DFT results

Zn10PtPd [C2/m]; HISS; DOS within ~0.4 eV of EF: 0.199 states/eV per atom
CS2 [Pa-3], at 1.5 GPa; PBEsol+D3(BJ) (remark: doubtful: it includes the strain energy of another functional's geometry); enthalpy relative to the Pnma phase: 9.97 meV per atom
Ir7Zn [Fm-3m]; r²SCAN; minimum Ir–Ir interatomic distance: 2.71 Å; first-neighbor distance r(Ir–Zn): 2.71 Å
NbTaCu6Se8 [F-43m]; r²SCAN; peak electromechanical coupling k² of the shear thickness mode: 1.0 %; maximum e31,f of a clamped film: 0.14 C m⁻²; maximum piezoelectric energy-harvesting figure of merit (FOM): 0.31 GPa
VPt3S4Se4 [Pm], sheet, 1 layer; rVV10; cleavage energy Ecl: 0.53 J/m²
Sn2Ba2As2P [C2/m]; r2SCAN+rVV10; average interband dielectric loss factor ε″ over the 800–2500 nm band: 7.2
film of tetragonal InGaSb2 (100) [zincblende (110)] on zircon-type HfSiO4 (101); r2SCAN+rVV10; work of separation per unit area: 0.55 J/m²; shortest nearest-neighbor distance across the interface: 2.34 Å; dipole-induced potential shift at the interface: 0.82 eV
CdSb2 [P-3m1], (02-21) slab; r2SCAN+D4; surface energy σ: 0.50 J/m²
Ag2Ru2O7 [C2/m], 99Ru Mössbauer spectrum; r²SCAN; δ(Ru) relative to metallic Ru: 0.24 mm/s; quadrupolar coupling constant at the Ru nucleus: -0.81 mm/s; ruthenium electric field gradient (Vzz): -10.5 ×10²¹ V/m²; Ru quadrupolar asymmetry parameter ηQ: 0.20
Nb2MoSn [P42/mmc]; r²SCAN; average interband dielectric loss factor ε″ over the 800–2500 nm band: 53
Ni4Ca7Ge13 [P4/m]; r²SCAN; N(EF): 0.42 per eV per atom
Co2W [P63/mmc]; r²SCAN; Curie temperature TC: 1200 K; mean-field transition temperature TMF: 1560 K; asymptotic Curie temperature: 1550 K; magnon band width: 675 meV
Sr2Au3 [R-3m]; r²SCAN; N(EF): 0.49 per eV per atom
NbSrO2N [I4cm]; r²SCAN; calculated Eg (direct): 1.90 eV; vs lab value: NbSrO2N (alloy, I4/mcm): band gap 1.9 eV (optical absorption edge)
Mo3InLiO8 [P3m1], Li-site Mg, in the growth that favours it most; r2SCAN with HSE06 band edges (remark: further charges may be stable); midgap formation energy: 0.16 eV
PtCoGeSi3 [R3m]; GGA-PBEsol; minimum optical phonon frequency ω_min at the Γ point (imaginary modes negative): 78.79 cm^-1
C3H3CsN2O3S [P21/c]; r2SCAN+rVV10; calculated bandgap energy: 4.95 eV
ZnErCsSe3 [Cmcm]; r2SCAN+rVV10; magnitude of the Zn quadrupole coupling constant: 10.9 MHz; Zn NQR frequency ν_NQR (highest line): 3.23 MHz
hexagonal WC (10-10)/CsCl-type TlCl (110) interface; r2SCAN+rVV10 with HSE06 band edges (remark: this method failed a lab check: a barrier's change between two metals on one substrate); n-type SBH: 1.56 eV; p-type SBH: 0.71 eV
CuNiBa2Sb2 [P-6m2]; r2SCAN+rVV10; C_abs/V of a small sphere in water (400–700 nm): 17 μm²/μm³; C_abs/V of a small sphere in water (700–1350 nm): 9.4 μm²/μm³
Ni6Cu5Al [Immm]; r²SCAN; average volume per atom: 11.0 Å³ per atom
hcp Ru; vdW-DF3-opt2; shear modulus of a randomly oriented polycrystal: 205 GPa; polycrystalline elastic modulus E: 510 GPa; polycrystalline Poisson's ratio ν: 0.243; elastic stiffness c11: 597 GPa; elastic stiffness c12: 194 GPa; elastic stiffness c13: 182 GPa; vs lab value: shear modulus 171 GPa (hcp, 298 K, approximate), Young's modulus 430 GPa, Poisson's ratio 0.25 (hcp, 298 K, annealed), C11 576.3 GPa, C12 188 GPa (hcp, 300 K), C13 168.2 GPa (hcp)
PtMoTiZr [F-43m]; r²SCAN; C11: 326 GPa; C12: 119 GPa; C44: 68.9 GPa
YGd5N6 [C2/m]; r²SCAN; average net Bader charge per Gd atom: 1.85 e; average net Bader charge per Y atom: 1.97 e; average net Bader charge per N atom: -1.87 e